At the HSE06 level, monoclinic Eu(CH3ON)2(HCO2)3 (No. 5) shows a computed band gap of 3.2 eV.
At the non-SCC DFTB+LJ (tight binding) level, C22H18B2 (P21/c) (at 4 GPa) shows a computed band gap of 2.0 eV.
According to r²SCAN+rVV10, tetragonal YSc2Au3 (No. 123) has a computed band gap of 0.0 eV.
According to r2SCAN, GaAl2P3 (I-4m2) (-1% biaxial strain in the (001) plane) has a computed band gap of 1.8 eV.
At the LAK level, InAl3Sb4 (I-42m) shows a computed band gap of 1.5 eV.
According to r2SCAN, monoclinic FeCo (No. 12) has a computed band gap of 0.0 eV. When FeCo (phase not stated) is measured, the band gap is 0 eV (metallic, no gap).
At the HSE12s level, tetragonal Sc8Zr2ZnHg (No. 139) (ε_[110] = +2%, uniaxial) shows a computed band gap of 0.0 eV.
At the r²SCAN+rVV10 level, Ga2(SO4)(TeO3)(OH)2 (P21/m) shows a computed band gap of 5.0 eV.
At the HSE06 level, monoclinic Y3CuTe2 (No. 12) shows a computed band gap of 0.0 eV.
According to evGW0@PBEsol, orthorhombic LaAuOS (No. 67) has a computed band gap of 1.3 eV.
According to r²SCAN+U, triclinic Mn6O5F7 (No. 1) has a computed band gap of 0.8 eV.
At the PBEsol level, MgCdS2 (R-3m) shows a computed band gap of 1.3 eV.
According to B3LYP, monoclinic SmNbO4 (No. 15) (remark: 4f levels left out) has a computed band gap of 5.9 eV. As measured, it has a band gap of 4.95 eV (monoclinic fergusonite, powder, UV-vis diffuse reflectance).
At the HSE06 level, rhombohedral KCa3(CO3)4 (No. 155) shows a computed band gap of 0.0 eV.
At the r²SCAN+rVV10 level, monoclinic Sc4Se3S2 (No. 12) shows a computed band gap of 0.0 eV.
At the HSE06 level, monoclinic Al2PSb (No. 12) shows a computed band gap of 0.0 eV.